DFT results

At the r²SCAN level, MgCo6AsP3 [Amm2] shows a Vzz(Mg) of 0.45 ×10²¹ V/m², a ηQ(Mg) of 0.56, an absolute value of the nuclear quadrupole coupling constant of magnesium of 2.18 MHz, a highest ν_NQR(Mg) of 0.619 MHz, a Vzz(As) of -8.28 ×10²¹ V/m² and a ηQ(As) of 0.57.

At the r²SCAN level, Ca2Rh2As [C2/c, monoclinic] shows a Drude plasma energy ħΩ_p of 2.27 eV, a root-mean-square Fermi velocity of 4.64 ×10⁵ m/s, a ρ0λ product of 48.5 ×10⁻¹⁶ Ω m², a lowest free-carrier plasma energy of 1.41 eV, an ωp,max of 3.25 eV and an electrical resistivity times electron mean free path (ρ·λ) for transport along the best axis of 27.3 ×10⁻¹⁶ Ω m².

Experimentally, NbN (Fm-3m) has a C44 of 117 GPa (295 K, neutron scattering). At the HSE06 level, niobium(III) nitride (NbN) [Fm-3m, cubic] shows an elastic tensor component C33 of 769 GPa, an elastic tensor component C44 of 89.1 GPa and an elastic tensor component C66 of 89.1 GPa.

According to HSE06, a Sc-for-Zr substitution (Sc_Zr) in CaZrP2 [R-3m, rhombohedral] (sublattice concentration 1/7) (remark: doubtful: it includes the strain energy of another functional's geometry) has a substitution energy E_sub of 0.41 eV.

According to r2SCAN+rVV10, LaBi2Cu2O4Se2 [I4/mmm, tetragonal] has a formation energy per atom of -1.53 eV per atom.

According to PBEsol, LiNi2Al [P4/mmm, tetragonal] has a volume per atom of 11.1 Å^3/atom.

At the r²SCAN level, EuAg2Si2 [I4/mmm] shows a ρλ figure of merit along the worst transport axis of 20.4 ×10⁻¹⁶ Ω m².

According to PBEsol, a neutral Co vacancy (V_Co) in NbFeCo4 [F-43m, cubic] (24-atom host supercell) has an average outward breathing displacement of the defect's nearest neighbours of -0.116 Å and a maximum host-atom displacement Δr_max of 0.132 Å.

According to r²SCAN, Sr3Ca7 [C2/m, monoclinic] has an average QTAIM atomic volume of Sr of 33.4 Å3 and an average QTAIM atomic volume of Ca of 52.8 Å3.

According to r2SCAN+rVV10 with HSE06 band edges, a native Te interstitial (Te_i) in Zn5Te4S [Imm2, orthorhombic] has a (+1/0) charge transition level above the VBM of 0.06 eV and a (+1/0) charge transition level below the CBM of 1.90 eV.

At the r2SCAN+rVV10 level, W5Si3(110)/TiO2(100) [P42/mnm] shows a closest atomic contact across the interface of 1.95 Å and an interface dipole barrier of -0.804 eV.

At the r2SCAN+rVV10 level, RaLaCuTe3 [Cmcm, orthorhombic] shows a Vzz(Ra) of 4.87 ×10²¹ V/m², a ηQ(Ra) of 0.98, a Vzz(La) of -1.71 ×10²¹ V/m², a ηQ(La) of 0.80, an absolute value of the nuclear quadrupole coupling constant of lanthanum of 8.50 MHz and a highest ν_NQR(La) of 1.70 MHz.

According to PBEsol, the (100) surface of BaCaLa [P4/nmm] (3.9 Å film) (remark: doubtful: a label or description may not fit the structure that was computed) has a surface energy of 0.53 J m-2.

At the r2SCAN with HSE06 band edges level, a Pm-for-Ca substitution (Pm_Ca) in Sr4CaO5 [I4/m, tetragonal] (Δμ at the growth limit of lowest defect ΔHf) (remark: further charges may be stable) shows an E_form at the VBM (q = +1) of -4.30 eV and an E_form at the VBM (q = 0) of 0.57 eV.

At the PBEsol level, a (101)-oriented CaCu4Zn4 surface [I4/m, tetragonal] (15.1 Å slab) shows a surface energy of 1.30 J m-2.

According to r2SCAN+rVV10, Sn3S2Te4 [P3m1] has a unit-cell parameter a of 3.967 Å, a lattice constant c of 19.37 Å, a mass density of 5.855 g cm⁻³ and a ⟨dNN⟩ of 2.812 Å.